Computed values

Rb4Sr2ZrNbO7N in Pc by an estimate of Ce³⁺'s light (r²SCAN+U ΔSCF and a learned potential's force constants) => estimated Stokes shift of the Ce³⁺ emission 0.42 eV, estimated bandwidth of each component of the Ce³⁺ emission doublet at 300 K 267 meV
Ca10(CO3)(PO4)6 in P1, no. 1 by an estimate of Ce³⁺'s light (r²SCAN+U ΔSCF and a learned potential's force constants) => estimated Stokes shift of the Ce³⁺ emission 0.41 eV, estimated bandwidth of each component of the Ce³⁺ emission doublet at 300 K 254 meV
triclinic Gd2Si2O7 by an estimate of Ce³⁺'s light (r²SCAN+U ΔSCF and a learned potential's force constants) => estimated Stokes shift of the Ce³⁺ emission 0.33 eV, estimated bandwidth of each component of the Ce³⁺ emission doublet at 300 K 234 meV
Cs2NaGdHF5 in Amm2, no. 38, site: Gd1 by an estimate of Ce³⁺'s light (PBEsol ΔSCF and a learned potential's force constants) => estimated Stokes shift of the Ce³⁺ emission 0.34 eV, estimated bandwidth of each component of the Ce³⁺ emission doublet at 300 K 326 meV
NaBa4Y3H6O6 in P21/c by an estimate of Ce³⁺'s light (r²SCAN+U ΔSCF and a learned potential's force constants) => estimated Stokes shift of the Ce³⁺ emission 0.48 eV, estimated bandwidth of each component of the Ce³⁺ emission doublet at 300 K 358 meV
Rb2LiGdH6 in Fm-3m by an estimate of Ce³⁺'s light (PBEsol ΔSCF and a learned potential's force constants) => estimated Stokes shift of the Ce³⁺ emission 0.25 eV, estimated bandwidth of each component of the Ce³⁺ emission doublet at 300 K 316 meV